Calculated properties

We ran r2SCAN+rVV10 on (N2H6)(C2O2N8) (P-1) and found that its bulk modulus is 24 GPa.
When Al5InSb6 (P31m, trigonal) is calculated with DFT (PBEsol), the bulk modulus is 52 GPa.
We ran DFT (PBEsol) on Ti3ZrBi2P2 (P3m1, trigonal) (at the lattice parameters of Hf3ZrBi2P2) and found that its bulk modulus is 72 GPa.
We ran hybrid DFT (HSE06) on ZrCuSi (P63/mmc) and found that its bulk modulus is 147 GPa.
When C14H12CuN2O8S2 (P-1, triclinic) is calculated with r2SCAN+rVV10, the bulk modulus is 18 GPa.
We ran DFT (r2SCAN) on SrRh2GaGe (P4/nmm, tetragonal) and found that its bulk modulus is 115 GPa.
We ran DFT (r2SCAN) on Zr6PdPt (I4/mmm) and found that its bulk modulus is 120 GPa.
When Fe2Co5Ni (I4/mmm) is calculated with DFT (r2SCAN), the bulk modulus is 204 GPa.
When KHgN3O6 (R3, rhombohedral) is calculated with DFT (PBEsol), the bulk modulus is 22 GPa.
When SrCaS2 (I41/amd, tetragonal) is calculated with DFT (r2SCAN), the bulk modulus is 56 GPa.
When Li12Mg3Si4 (I-43d, cubic) is calculated with DFT (r2SCAN), the bulk modulus is 39 GPa.
When LuIn3GaN5 (R3m, rhombohedral) is calculated with PET-OMAD-S (machine-learned potential), the bulk modulus is 135 GPa.
When Ti6Nb2Al (C2/m, monoclinic) is calculated with DFT (r2SCAN), the bulk modulus is 128 GPa.
When MoSi2-type Ti2Pd is calculated with r2SCAN+rVV10, the bulk modulus is 157 GPa.
We ran hybrid DFT (HSE06) on YZrIn (P63/mmc, hexagonal) and found that its bulk modulus is 77 GPa.
We ran DFT (PBEsol) on Rb4SeTe (R-3m) and found that its bulk modulus is 14 GPa.
We ran DFT (r2SCAN) on LaCoGa2 (Cmmm, orthorhombic) and found that its bulk modulus is 84 GPa.
We ran DFT (r2SCAN) on Ti5Si (P-62m, hexagonal) and found that its bulk modulus is 130 GPa.
We ran r2SCAN+rVV10 on HgZnSeS (R3m, rhombohedral) and found that its bulk modulus is 65 GPa.
When SrMg3Al2 (C2/m, monoclinic) is calculated with DFT (r2SCAN), the bulk modulus is 39 GPa.
When AgBS2 (R3c, rhombohedral) is calculated with DFT (r2SCAN), the bulk modulus is 32 GPa.
We ran DFT (r2SCAN) on Ti3Pd2Cu (Cmmm, orthorhombic) and found that its bulk modulus is 152 GPa.
We ran r2SCANh on Hf2SnC MAX phase and found that its bulk modulus is 151 GPa. In the lab, it shows a bulk modulus of 169 GPa (211 MAX phase, hexagonal, powder, 300 K, high-pressure energy-dispersive XRD in DAC).
When Ti4MoCo3 (P4/mmm) is calculated with DFT (r2SCAN), the bulk modulus is 161 GPa.